First-principles data

According to r2SCAN meta-GGA, Ag₂AlGeS₄ (space group I4̄) has a calculated minimum direct band gap of 0.44 eV.
According to HSE06 hybrid DFT, CrAm₂SbO₇ (space group Imma) has a calculated minimum direct band gap of 2.53 eV.
According to HSEsol, Tl₃InTiGeO₁₀ (space group P2₁/m) has a calculated minimum direct band gap of 2.00 eV, a calculated band gap in the presence of spin-orbit coupling of 1.85 eV, a ρ_calc of 8.79 g/cm3 and a ΔE vs. competing phases of 14 meV per atom.
According to HSE06 hybrid DFT, Ga4SnO8 (space group C2/m) has a calculated minimum direct band gap of 4.08 eV.
At the r2SCAN meta-GGA level, Sc2Pd2BiSb (space group Pm) shows a calculated minimum direct band gap of 0.28 eV and a calculated band gap in the presence of spin-orbit coupling of 0.21 eV.
At the HSE06 hybrid DFT level, Ag₂MgF₄ (space group Cmmm) shows a calculated minimum direct band gap of 3.45 eV and a calculated band gap in the presence of spin-orbit coupling of 3.14 eV.
At the rVV10 level, orthorhombic I shows a calculated minimum direct band gap of 1.05 eV. Experiment gives it a band gap of 1.3 eV.
At the HSE06 hybrid DFT level, Tl₂MnBr₂Cl₂ (space group C2/m) shows a calculated minimum direct band gap of 3.93 eV and a calculated band gap in the presence of spin-orbit coupling of 3.50 eV.
According to HSE06 hybrid DFT, LaNiIO₆ (space group P312) has a calculated minimum direct band gap of 3.97 eV and a calculated band gap in the presence of spin-orbit coupling of 3.93 eV.
According to HSE06 hybrid DFT, C₈H₁₃Cl₂N₅O₄Zn (space group P1̄) has a calculated minimum direct band gap of 4.34 eV and a calculated band gap in the presence of spin-orbit coupling of 4.33 eV.
At the HSE06 hybrid DFT level, YSb₃S₆ (space group P2₁/m) shows a calculated minimum direct band gap of 1.53 eV.
At the HSE06 hybrid DFT level, BaCuInF₇ (space group C2/c) shows a calculated minimum direct band gap of 5.33 eV.
According to HSE06 hybrid DFT, C₁₀H₁₂N₄O (space group P2/c) has a calculated minimum direct band gap of 2.47 eV and a calculated band gap in the presence of spin-orbit coupling of 2.42 eV.
At the r2SCAN+rVV10 level, KNaZrS₃ (space group C2/c) shows a calculated minimum direct band gap of 2.41 eV.
According to HSE06+D3, chalcopyrite AgAlSe2 (space group I-42d) has a calculated minimum direct band gap of 2.44 eV. In experiments on it, the band gap is 2.55 eV (chalcopyrite).
According to r2SCAN meta-GGA, Cs₂UO₂(P₂O₇) (space group Pmmn) has a calculated minimum direct band gap of 2.53 eV and a calculated band gap in the presence of spin-orbit coupling of 2.32 eV.